{"compound": "MnCoB2", "space_group": "Amm2, #38", "method": "r2SCAN+SOC", "magnetocrystalline anisotropy constant [MJ/m³]": 0.68, "magnetocrystalline anisotropy (MCA) [meV per magnetic atom]": 0.070, "magnetocrystalline anisotropy field μ₀H_A [T]": 1.4, "hardness parameter κ": 0.74, "theoretical maximum energy product [kJ/m³]": 307, "spin magnetisation [T]": 1.24, "measured": "Co0.5Mn0.5B (alloy, Pnma): saturation moment per atom 0.4245 μB (VSM)"}